cadmium carbodiimide (CdCN2) (No. 166) / r2SCAN, at 300 K with vibrations / volume at 300 K with vibrations by r2SCAN: 13.39 Å³ per atom; vs measured: volume = 13.10 Å³/atom (diffraction)
magnesium hafnate (MgHfO3) (No. 161) / r2SCAN, at 300 K with vibrations / volume at 300 K with vibrations by r2SCAN: 11.48 Å³ per atom